Calculated properties

HSE run on Cd2OS (I-42d), (001) surface, ending in half a plane of Cd over OS, from the bulk band edges finished: conduction band minimum below the vacuum level = 4.74 eV
r2SCAN+rVV10 run on phosphorus pentachloride (P4/n) finished: ⟨q_Bader⟩(P) = 2.55 e, ⟨q_Bader⟩(Cl) = -0.51 e
r²SCAN run on Co3Ge (Fm-3m) finished: volumetric mass density = 9.18 g cm⁻³, energy above the convex hull of competing phases = 34 meV/atom, cohesive energy = 4.53 eV atom⁻¹, DOS at the Fermi level = 0.74 per eV per atom
r2SCAN+rVV10 run on B1 calcium selenide finished: one-dimensional rms displacement of Ca atoms at 0 K = 0.051 Å, one-dimensional rms displacement of Se atoms at 0 K = 0.043 Å
DFT-LDA run on LiCaCoH6 (F-43m), (110)-plane biaxial strain: -1% finished: mean atomic volume = 7.9 A^3/atom
r2SCAN + SOC run on Co2ZnGa (P4/mmm) finished: orbital moment μL of Co for spins parallel to the a axis = 0.077 μ_B
r²SCAN run on τ-MnAl (P4/mmm) finished: spin-spiral stabilization energy relative to the most stable collinear configuration = 0.0 meV per magnetic atom, magnitude of the spin-spiral wave vector q = 0 ° per nm, spin-spiral turn angle between the closest neighbors that turn, measured from collinear alignment = 0.00 degrees, share of the cost of twisting the spins removed by exchange frustration = 50 %
r²SCAN run on BaMnCoP2 (I-4m2) finished: net spin moment = 0.39 μ_B/atom
r2SCAN+rVV10 run on Hf2TeO6 (I4/mmm) finished: calculated minimum direct energy gap = 2.89 eV
vdW-DF-cx run on TiS3 (P21/m) (remark: without LO-TO splitting) finished: top zone-centre optical mode = 533 cm-1; vs lab value: highest zone-centre phonon = 556 cm⁻¹ (monoclinic, 300 K, Raman spectroscopy)
r²SCAN run on Ca3PaZr2P6 (C2/m) finished: mean atomic volume = 22.0 A^3/atom
r2SCAN+rVV10 with HSE06 band edges run on orthorhombic K2SO4(010)/cubic BaSnO3(110) heterostructure finished: valence band offset ΔEv (positive if lower in the substrate) = -0.803 eV, conduction band offset ΔEc (positive if lower in the substrate) = 4.19 eV
r2SCAN+rVV10 run on C20H16N4O16Pr2 (P-1) finished: ⟨q_Bader⟩(N) = -1.35 e, ⟨q_Bader⟩(H) = 0.43 e, ⟨q_Bader⟩(Pr) = 2.35 e, ⟨q_Bader⟩(C) = 0.71 e, ⟨q_Bader⟩(O) = -1.28 e
r2SCAN+rVV10 run on V6Fe7 (R-3m), (10-11) surface, 11.8 Å film (remark: doubtful) finished: calculated VBM–CBM gap = 0.00 eV
r²SCAN run on Ca2YS3 (P-3m1), +1.5% uniaxial strain along [0001] finished: unit-cell parameter a = 3.946 Å, c = 9.959 Å, volumetric mass density = 3.280 g cm⁻³, average nearest-neighbor distance = 2.807 Å, shortest S nearest-neighbour distance = 2.792 Å, longest S bond length in the first coordination shell = 2.843 Å
r2SCAN+rVV10 run on ordered Mg0.25Zn0.75Te (I-42m) finished: K0 = 48 GPa
r²SCAN run on Hf4GaAlN2 (P-6m2) finished: N(EF) including spin-orbit coupling = 0.29 per eV per atom
r2SCAN+rVV10 run on monolayer SnS stacked on monolayer MoTeSe finished: E_bind = 20.23 meV/Å^2, interface spacing = 3.325 Å, interface dipole energy = -0.148 eV
r²SCAN run on Ti7Mo(CO3)16 (P-1) finished: mean atomic volume = 11.6 A^3/atom
r²SCAN run on inverse perovskite Sc3AlC finished: intensity reflection coefficient at 450 nm = 59 %, intensity reflection coefficient at 550 nm = 46 %, intensity reflection coefficient at 633 nm = 40 %, intensity reflection coefficient at 650 nm = 40 %
r2SCAN+rVV10 run on xenon fluoride nitrate (P2_1/c) finished: number of electrons in occupied 5p states per Xe atom = 4.7, Xe 5p-band center vs. VBM (occupied states) = -2.71 eV, number of electrons in occupied 2p states per N atom = 1.8, N 2p-band center vs. VBM (occupied states) = -7.45 eV, number of electrons in occupied 2p states per O atom = 4.4, O 2p-band center vs. VBM (occupied states) = -2.92 eV
HSE run on cubic BAs (F-43m), Si on As's site next to a vacancy of As (remark: Si_As–v_As(-1) can rearrange into a lower defect; Si_As–v_As(-2) can rearrange into a lower defect) finished: (1−/2−) level relative to the valence band maximum = 1.67 eV, (1−/2−) level's depth below the conduction band minimum = 0.16 eV
r2SCAN with HSE06 band edges run on Li2PdO2 (Immm), O vacancy (remark: further charges may be stable) finished: (0/1−) level relative to the valence band maximum = 2.45 eV, (0/1−) level's depth below the conduction band minimum = 0.75 eV
r2SCAN+U run on Cs3Li2PuBr8 (P-3m1) finished: distance to the convex hull = 61 meV/atom, volumetric mass density = 3.98 g cm⁻³